DFT results

Q: What does r2SCAN give for tetragonal Ag₂MgSnS₄ [I4̄]?
A: The Frohlich coupling (hole) is 1.0 and the Frohlich coupling (electron) is 0.49.

Task: estimate the r2SCANh result for rhombohedral LiVO₃ (lithium metavanadate) [R3c].
Answer: calculated band gap 3.60 eV
In experiments on LiVO3 (C2/c), the band gap is 3.1 eV (powder, 295 K, diffuse reflectance).